Task: estimate the r2SCAN + SOC result for electrons in Ir2Se3 [R-3c] (remark: The undoped crystal's own electrons and holes change the coefficient by 10 μV/K or more up to 10¹⁸ per cm³ at 600 K and up to 10²⁰ at 900 K, and the second set's often at heavier doping and lower temperature too. Those values, of which some even have their sign reversed, hang on the gap, and on giving electrons and holes the same relaxation time. r2SCAN usually makes a gap too narrow. HSE06 gives these bands a gap of 1.07 eV).
Answer: Seebeck coefficient at 300 K (doping 1e+18 per cm³) -612 μV/K, Seebeck coefficient at 300 K (doping 1e+19 per cm³) -415 μV/K, Seebeck coefficient at 300 K (doping 1e+20 per cm³) -224 μV/K and Seebeck coefficient at 300 K (doping 1e+21 per cm³) -86 μV/K

Task: estimate the DFT-HSE06 result for hydrogen on an interstitial interface site of a PtSi(001) film on Si(001) (0.84 × 10¹⁴ atoms per square centimeter) (remark: another sort of site lies lower; an idealized interface; the same calculation in r2SCAN failed its lab check).
Answer: segregation energy (from the interior of Si) -1.53 eV, segregation energy (from the interior of PtSi) -1.49 eV, partition energy (inside PtSi less inside Si) -0.04 eV and shift of the electron barrier (doped less clean) -0.06 eV

Q: What does r2SCAN+rVV10 give for a-(SiO2)0.693(B2O3)0.117(ZrO2)0.19 (remark: a learned potential made the glass)?
A: The Cahill-Pohl minimum thermal conductivity at 300 K is 0.95 W/(m K), the Cahill-Pohl minimum thermal conductivity at high temperature is 1.1 W/(m K), the longitudinal speed of sound is 5.23 km/s and the transverse speed of sound is 3.02 km/s.

Task: estimate the DFT-r2SCAN result for SrZr4Se8 [R-3m].
Answer: electron phonon coupling lambda 0.48, three lowest branches share of lambda 24 %, superconducting temperature 0.67 K, superconducting temperature anisotropic 0.93 K, superconducting temperature by McMillan's formula 0.79 K and superconducting temperature by Allen and Dynes formula 0.80 K

Task: estimate the DFT-HSE06 result for the (110) facet of orthorhombic Rb2PdF3Cl [Amm2] (3.5 Å slab).
Answer: surface ionization energy 6.35 eV

Task: estimate the DFT-PBEsol result for L12 TiCo3 [Pm-3m] (+2.4% biaxial strain in the (110) plane).
Answer: density of states within about 0.2 eV of the Fermi level 1.211 states/eV per atom, mean Fermi velocity 2.309 10⁵ m/s, spin polarisation near the Fermi level -64.69 %, largest spin moment on one atom 1.097 μB, energy relative to the unstrained cell 14.24 meV/atom and mean in-plane stress, positive in tension 8.570 GPa

Task: estimate the DFT-r2SCAN result for cubic RuPdAs [F-43m].
Answer: nearest neighbours (Pd–As) 2.49 Å and nearest neighbours (Ru–As) 2.49 Å

Q: What does DFT-HSE06 give for Na2SmBiSe4 [P2/m] (remark: 4f levels left out)?
A: The calculated band gap is 2.23 eV.

Q: What does DFT-r2SCAN give for monoclinic La3CuSn3 [C2/m]?
A: The resistivity times mean free path along worst axis is 74.7 ×10⁻¹⁶ Ω m².

Q: What does DFT-HSE06 give for monoclinic CsH2N [Cm] (+2% biaxial strain parallel to (100), zero out-of-plane strain)?
A: The calculated smallest direct gap is 3.078 eV, the energy relative to the unstrained cell is 0.918 meV/atom and the mean in-plane stress, positive in tension is 0.457 GPa.

Q: What does DFT-r2SCAN give for tetragonal ScMg3Ag4 [P4/mmm]?
A: The width of hyperbolic range is 0.00 eV and the mean interband ε2 from 800 to 2500 nm is 34.

Q: What does DFT-r2SCAN give for orthorhombic YHf4N6 [Cmcm]?
A: The states at the Fermi level per eV per atom of its element (Y 4d) is 0.089, the states at the Fermi level per eV per atom of its element (Hf 5d) is 0.19 and the states at the Fermi level per eV per atom of its element (N 2p) is 0.029.

Q: What does MACE-MPA-0 (machine-learned potential) give for rhombohedral SrTlB2O6 [R-3]?
A: The volume is 13.6 Å³/atom.

Q: What does DFT-r2SCAN give for tetragonal Zr2CuIn [P4/mmm]?
A: The nearest neighbours (Zr–Cu) is 2.84 Å and the nearest neighbours (In–In) is 3.12 Å.

Task: estimate the r2SCAN shifted to the HSE06 gap result for orthorhombic Sr2Bi2O5 [Ima2].
Answer: refractive index at 589 nm (along a) 2.33, refractive index at 589 nm (along b) 2.33 and refractive index at 589 nm (along c) 2.28

Q: What does r2SCAN + SOC give for conduction electrons in rhombohedral Mg4TeSe3 [R3m]?
A: The Seebeck coefficient at 300 K (doping 1e+18 per cm³) is -300 μV/K, the Seebeck coefficient at 300 K (doping 1e+19 per cm³) is -125 μV/K and the Seebeck coefficient at 300 K (doping 1e+20 per cm³) is -32 μV/K.

Q: What does r2SCAN+rVV10 give for triclinic C6H6Cl2HgN2O [P-1]?
A: The volume is 11.9 Å³/atom.
When it is measured, the volume is 12.35 Å³/atom (173 K, diffraction).

Task: estimate the DFT-HSE06 result for Ge vacancy in La3CuGeSe7 [P63].
Answer: transition level above valence band (+2/+1) 0.74 eV, transition level below conduction band (+2/+1) 1.41 eV, transition level above valence band (0/-2) 1.03 eV and transition level below conduction band (0/-2) 1.12 eV

Q: What does DFT-r2SCAN give for TbMn2 [Cmcm]?
A: The elastic constant (C44) is 35.0 GPa, the elastic constant (C55) is 41.3 GPa and the elastic constant (C66) is 37.2 GPa.

Task: estimate the DFT-HSE06 result for ScCd3AlO6 [R3m].
Answer: lowest optical phonon at the zone centre (negative if imaginary) 31.82 cm⁻¹

Q: What does PET-OMat-S (machine-learned potential) give for rhombohedral Sn2Zn3S3Se2 [R3m] (remark: without LO-TO splitting)?
A: The highest zone-center phonon is 303 cm-1.

Task: estimate the DFT-PBEsol result for rhombohedral Ti3Mo2B4C4 [R-3m].
Answer: formation energy -0.54 eV/atom

Q: What does DFT-r2SCAN give for orthorhombic La2Pd2Pt6P [Amm2]?
A: The volume is 18.6 Å³/atom.

Task: estimate the r2SCAN+U result for orthorhombic sodium tetrachlorocobaltate [Pnma].
Answer: elastic constant (C44) 9.1 GPa, elastic constant (C55) 9.4 GPa and elastic constant (C66) 7.6 GPa